Formula; Functional; Volume [Å³/atom]; measured
K2NiF4-type Ca2GeO4; r²SCAN; 12; Ca2GeO4 (Pnma): volume = 14.46 Å³/atom (295 K, diffraction)